DFT results

formula & symmetry & case & method & remark & result & experimental value \\
\hline
MgCd4Te5 & R3m & interstitial H, in the growth that favours it most & r2SCAN+rVV10 with HSE06 band edges & - & defect formation enthalpy with the Fermi energy at midgap 1.92 eV & - \\
Sr3Pt7Sn2 & R-3m & - & DFT-r2SCAN & - & g(E$_F$) 0.34 per eV per atom & - \\
SnPb$_3$SSe$_3$ & No. 160 & - & DFT-HSE06 & doubtful: it includes the strain energy of another functional's geometry & formation energy per atom -0.53 eV per atom & - \\
RbSbTeO$_6$ & No. 149 & - & DFT-r2SCAN & - & Sb NQCC (absolute value) 62.1 MHz; highest nuclear quadrupole resonance frequency of antimony 18.6 MHz; electric field gradient V$_{zz}$ at Te 3.40 ×10²¹ V/m²; Te-site field-gradient asymmetry parameter 0.00; electric field gradient V$_{zz}$ at O 11.0 ×10²¹ V/m²; O-site field-gradient asymmetry parameter 0.85 & - \\
Yb$_2$AmNbO$_6$ & No. 7 & - & DFT-r2SCAN & - & magnetization 0.52 T; spin polarisation at the Fermi level 100 % & - \\
BiV$_2$O$_6$ & No. 2 & - & r2SCAN+U & - & d ln M/d ln V 0.46; bulk modulus B 123 GPa & - \\
GdAgO$_2$ & No. 166 & - & SevenNet-0 (machine-learned potential) & - & wavenumber of the lowest-lying optical phonon at the Brillouin zone centre (negative if imaginary) 75.79 cm-1 & - \\
FeGeO3 clinopyroxene & C2/c & - & r2SCAN+U & - & shortest Ge–O distance 1.72 Å; shortest Fe–O distance 2.03 Å & - \\
SrBi$_7$V$_8$O$_{32}$ & No. 1 & - & DFT-HSE06 & - & theoretical electronic band gap E$_g$ with SOC included 1.19 eV & - \\
Ac2PaPuN6 & P21/c & - & DFT-r2SCAN & - & absolute value of the spin moment μ$_S$ at the Pu site (SOC included) 1.24 Bohr magnetons & - \\
Ca$_2$TiPt$_4$Ga$_3$ & No. 115 & - & DFT-r2SCAN & - & Ti NQCC (absolute value) 6.75 MHz; highest nuclear quadrupole resonance frequency of titanium 1.45 MHz & - \\
rock-salt CaS & Fm-3m & interstitial Li, in the growth that favours it most & r2SCAN with HSE06 band edges & - & defect formation energy at the valence band maximum (q = +1) -1.92 eV; defect formation energy at the valence band maximum (q = 0) 1.45 eV & - \\
r-BN & No. 160 & under 1.5 GPa & rev-vdW-DF2 & - & wavenumber of the lowest-lying optical phonon at the Brillouin zone centre (negative if imaginary) 732.3 cm-1; κ$_l$,avg (300 K) 279.6 W/m·K; in-plane (⊥ c) lattice thermal conductivity at room temperature 413.0 W/m·K; average lattice thermal conductivity of the isotopically pure crystal at room temperature 330.8 W/m·K & BN (P63/mmc) at ambient pressure: thermal conductivity = 420 W/(m K) (in the basal plane, 295 K, time-domain thermoreflectance); BN (phase not stated) at ambient pressure: thermal conductivity = 60 W/(m K) (ceramic, 298 to 373 K) \\
SnSSe & No. 24 & - & M06-2X & - & theoretical E$_g$^dir 4.944 eV & - \\
Ba2Zn2AsSbF2 & P4mm & -1.5% uniaxial strain along [100] & GAM & doubtful: the k-mesh, or the interpolation on it, may be too coarse & wavenumber of the lowest-lying optical phonon at the Brillouin zone centre (negative if imaginary) -28.67 cm-1 & - \\
Sr$_2$BN$_2$Br & No. 166 & - & DFT-r2SCAN & - & u$_{rms}$,∥c(Br, 298 K) 0.112 Å; rms vibrational amplitude of bromine in a direction perpendicular to c at 298 K 0.128 Å & - \\